Simulation summary

r2SCAN+U gives V(BF4)2 (C2/c, No. 15) a Weiss temperature of 0.26 K.
r2SCAN+rVV10 with HSE06 band edges gives Fm-3m GeTe(100) on Pbca PdSe2(001) a valence band step from PdSe2 to GeTe of 0.280 eV.
PBEsol predicts that Y5Mo2O12 (C2/m) (+1.5% uniaxial strain along [100]) has an atomic volume of 13 Å3/atom. Experimentally, unstrained Y5Mo2O12 (C2/m) has a volume of 13.10 Å³/atom (diffraction).
HSE06 gives orthoenstatite magnesium metasilicate a theoretical smallest direct gap of 6.77 eV and a theoretical band gap with SOC of 6.77 eV. In experiments on MgSiO3 (Pbca), the band gap is 8.8 eV (enstatite, 300 K, normal-incidence specular reflectance).
r2SCAN with independent particles and HSE06's gap, where absorption reaches 1 per μm gives rocksalt lutetium nitride (with r2SCAN cell and atomic positions) (remark: by direct transitions alone, 0.73 eV above the indirect gap) a theoretical optical gap E_opt of 1.58 eV. As measured, LuN (Fm-3m) has a band gap of 1.6 eV (rock-salt).
r2SCAN predicts that YCu4P3 (P4/nmm, No. 129) has a plasma frequency ω_p of 2.95 eV, a root-mean-square Fermi velocity of 5.88 ×10⁵ m/s, a figure of merit ρ_0λ of 34.6 ×10⁻¹⁶ Ω m², a minimum unscreened plasma frequency of 2.66 eV, an ω_p,max of 3.08 eV and a ρλ along the most favorable axis of 32.6 ×10⁻¹⁶ Ω m².
r2SCAN+rVV10 predicts that the cubic Co2MnSi (110)/cubic NiSi2 (110) interface has an ideal work of separation of 4.17 J/m^2, a smallest cross-interface atomic separation of 2.27 Å and a work function difference (Co2MnSi minus NiSi2) of 0.05 eV.
PBEsol+DMFT predicts that a neutral Ga-on-Cr antisite in Ti2Cr2GaS8 (Imm2) (26-atom cell) has a max. long-lived d moment (PM state) of 3.003 μ_B and a largest equal-time local magnetic moment of any d shell of 3.251 μ_B.
r2SCAN gives NaBaEuSi3O9 (P212121) a distance to the convex hull of 0.0 meV/atom, an energy of cohesion of 6.07 eV atom⁻¹ and a calculated density of 4.42 g/cc.
r2SCAN gives MgPdC (P1, No. 1) a calculated density of 5.87 g/cc, a decomposition energy (negative if stable) of 56 meV/atom, an energy of cohesion of 4.90 eV atom⁻¹ and a DOS(E_F) of 0.26 per eV per atom.
r2SCAN gives MgAg2Ge (P4/mmm, No. 123) a volume-normalised absorption cross-section of a small spherical particle in water over 400–700 nm of 15 μm²/μm³ and a volume-normalised absorption cross-section of a small spherical particle in water over 700–1350 nm of 5.2 μm²/μm³.
r2SCAN gives CoTi2WN5 (Cmc21, No. 36) a calculated density of 6.73 g/cc, an energy of cohesion of 5.90 eV atom⁻¹ and a DOS(E_F) of 0.26 per eV per atom.